Simulation summary

r2SCAN meta-GGA gives tetragonal Ag2MgGaS4 (space group I-4) a field gradient Vzz (Mg) of -0.22 ×10²¹ V/m², a field gradient's asymmetry (Mg) of 0.00, a quadrupole coupling size (Mg) of 1.08 MHz, a highest NQR line (Mg) of 0.325 MHz, a field gradient Vzz (Ga) of 0.28 ×10²¹ V/m² and a field gradient's asymmetry (Ga) of 0.00.
r2SCAN+U gives rhombohedral NiF3 (space group R-3) (at 600 kelvin) a lattice thermal conductivity (a) of 4.9 W/(m K), a lattice thermal conductivity (b) of 4.9 W/(m K) and a lattice thermal conductivity (c) of 6.8 W/(m K).
DFT (PBEsol) gives orthorhombic MnCo2Pb3 (space group Cmmm) a net moment of 0.67 μB per atom.
r2SCAN meta-GGA gives orthorhombic La3LuBiSb3 (space group Amm2) a volume of 33.9 Å³ per atom.
r2SCAN meta-GGA predicts that trigonal LaPaPt2Ge2 (space group P-3m1) has an electrons per atom (filled shells, Ge 4p) of 2.9 and a band centre from the Fermi level (filled shells, Ge 4p) of -2.74 eV.
r2SCAN meta-GGA predicts that rhombohedral Na3RhPu3S8 (space group R-3m) has a magnetisation of 0.46 T and a spin polarisation at Fermi level of 100 %.
r2SCAN+rVV10 with HSE06 band edges predicts that the Cu2MgSiS4 (010)/Ca2PI (0001) heterointerface has a valence offset (film less substrate) of -0.26 eV and a conduction offset (film less substrate) of 0.52 eV.
r2SCAN+SOC predicts that monoclinic PbCd3Zn2Se6 (space group Cm) has a computed band gap of 1.49 eV.
r2SCAN+rVV10 predicts that trigonal ReMo2Se4Te2 (space group P3m1) (remark: doubtful) has a largest spin moment on one atom of 0.913 μB.
DFT (PBEsol) predicts that ZrV6Sn4 (space group C2/m) (remark: doubtful: it relaxed to a cell whose proportions differ from the given one's by over 8%) has a density of states within about 0.4 eV of the Fermi level of 0.679 states/eV per atom.
r2SCAN+U gives monoclinic NiS3O9 (space group Cc) a switching barrier upper bound of 66.8 meV/atom, a polar well depth upper bound of 51.1 meV/atom, an ideal switching field upper bound of 256 MV/cm and a non-polar reference's energy above the crystal of 51.1 meV/atom.
r2SCAN+rVV10 shifted to the HSE06 gap gives monoclinic Rb2Ac2HfS6 (space group C2/m) a refractive index at 589 nm (perpendicular to the ab plane) of 2.12, a refractive index at 589 nm (along a) of 2.29 and a refractive index at 589 nm (along b) of 2.30.
r2SCAN meta-GGA gives tetragonal Ti2RhPd (space group I4/mmm) a mean Bader charge (Ti) of 1.34 e, a mean Bader charge (Rh) of -1.45 e and a mean Bader charge (Pd) of -1.24 e.
r2SCAN meta-GGA predicts that neutral V_Pd in orthorhombic TiPdSi (space group Pnma) (Pd-rich) has a defect formation energy of 2.61 eV.
r2SCAN meta-GGA predicts that SrCa2Mg2 (space group P21/m) has a resistivity times mean free path along worst axis of 20.9 ×10⁻¹⁶ Ω m² and a spin polarisation of current of 4 %.
r2SCAN + SOC gives rhombohedral CrSnTe3 (space group R-3) a magnetic anisotropy constant of 0.33 MJ/m³, a magnetic anisotropy energy of 0.30 meV per magnetic atom, a magnetic anisotropy field of 4.1 T, a magnetic hardness parameter of 3.20, a bound on the energy product of 8 kJ/m³ and a spin magnetisation of 0.20 T.
HSE06 hybrid DFT predicts that interstitial O in Au2O3 (space group Fdd2) has a transition level above valence band (+1/0) of 0.08 eV and a transition level below conduction band (+1/0) of 2.43 eV.
optB88-vdW gives cubic ScN (+3% biaxial strain in (110), no Poisson relaxation) a lowest optical phonon at the zone centre (negative if imaginary) of 191.2 cm⁻¹.
HSE06 hybrid DFT predicts that Be on Ga's site next to Be on Ga's site in beta-Ga2O3 (space group C2/m) has a binding energy (positive if they attract) (Be_Ga(0) + Be_Ga(0) → Be_Ga–Be_Ga(0)) of 0.07 eV, a binding energy (positive if they attract) (Be_Ga(-1) + Be_Ga(0) → Be_Ga–Be_Ga(-1)) of 0.09 eV and a binding energy (positive if they attract) (Be_Ga(-1) + Be_Ga(-1) → Be_Ga–Be_Ga(-2)) of -0.31 eV.
r2SCAN+rVV10 gives orthorhombic SrSnTe3 (space group Pnma) a field gradient Vzz (Sr) of 2.09 ×10²¹ V/m², a field gradient's asymmetry (Sr) of 0.79, a quadrupole coupling size (Sr) of 15.4 MHz, a highest NQR line (Sr) of 2.43 MHz, a field gradient Vzz (Sn) of 0.51 ×10²¹ V/m² and a field gradient's asymmetry (Sn) of 0.98.
r2SCAN meta-GGA predicts that monoclinic VNi4Ir (space group C2/m) has a site moments (V) of -0.39 μB and a site moments (Ir) of 0.29 μB.
Measurements on Li2CdGeS4 (Pmn21) find a band gap of 3.15 eV. B3LYP gives wurtzite-stannite Li2CdGeS4 (at the r²SCAN equilibrium geometry) a computed least direct gap of 3.75 eV.
r2SCAN+rVV10 gives BaAg2BiSb (space group P4/nmm) a permittivity at 633 nm (ε1) of 10 and a permittivity at 633 nm (ε2) of 11.
r2SCAN meta-GGA predicts that tetragonal Y2TiInN (space group P4/mmm) has a lattice constant a of 4.920 Å and a lattice constant c of 4.144 Å.